Simulation summary

## Pt$_{7}$InAs$_{2}$ (space group I4/mmm)
DFT-r2SCAN results
remark: metallic, and in good metals electrons carry most of the heat
ratio of bulk modulus to shear modulus: 3.39
P-wave velocity V$_{P}$: 4.12 km/s
sound velocity v$_{T}$ (shear mode): 1.90 km/s
average acoustic velocity: 2.14 km/s
Debye temperature T$_{D}$: 249 K
minimum lattice contribution to the thermal conductivity: 0.67 W m⁻¹ K⁻¹

## Ba$_{12}$Si$_{3}$O$_{5}$ (space group Ia-3d)
r2SCAN+rVV10 results
enthalpy of formation: -1.5 eV/atom

## EuI$_{2}$ (europium(II) iodide) (space group Pnma), (001) slab, 8.2 Å thick
DFT-PBEsol results
magnetic moment: 2.3 Bohr magnetons per atom

## MgNiZn (space group Cmcm)
DFT-r2SCAN results
mean atomic volume: 14 Å³ per atom

## P-3m1 La2O3(0001) on P63/m Si3N4(0001)
r2SCAN+rVV10 with HSE06 band edges results
VBM of La$_{2}$O$_{3}$ relative to Si$_{3}$N$_{4}$: -2.13 eV
CBM of La$_{2}$O$_{3}$ relative to Si$_{3}$N$_{4}$: -2.65 eV

## TiFeCoSi (space group F-43m)
MS-B86bl results
magnetic moment: 0.2 Bohr magnetons per atom
lab value: saturation moment per atom = 0.3108 μB (magnetometry)

## La$_{3}$AgGeS$_{7}$ (space group P6$_{3}$)
DFT-r2SCAN results
enthalpy of formation: -1.8 eV/atom

## Sr$_{4}$Sn$_{2}$Se$_{9}$ (space group Pbam)
r2SCAN+rVV10 results
magnetic moment: 0.0 Bohr magnetons per atom

## Eu2B5O9Cl (space group Pnn2)
DFT-r2SCAN results
upper-bound estimate of the polarization reversal barrier E$_{b}$: 175 meV/atom
upper limit on the depth of the polar energy well: 145 meV/atom
upper limit of the intrinsic coercive field: 116 MV/cm
excess energy of the non-polar reference phase over the polar crystal: 145 meV/atom

## Mg$_{2}$ScSn (space group P4/mmm), P = 4 GPa
DFT-PBEsol results
lowest zone-centre optic mode frequency (negative when imaginary): 156.2 cm⁻¹

## C$_{16}$H$_{22}$CuN$_{4}$O$_{10}$ (space group P-1)
r2SCAN+rVV10 results
net magnetization: 0.026 T

## SrAu6Si2 (space group P4/mmm)
DFT-r2SCAN results
density of states at the Fermi level: 0.26 per eV per atom